First-principles data

Compound  Space group  Method  Result  measured
LuNiO₃  R3  r2SCAN+U  volume 10.6 Å³/atom  LuNiO3 (P21/c): volume 10.31 Å³/atom (diffraction)
Ca₂UMoO₆  P2₁/c  r2SCAN+U  density 6.34 g/cm³; energy above competing phases -27 meV/atom  -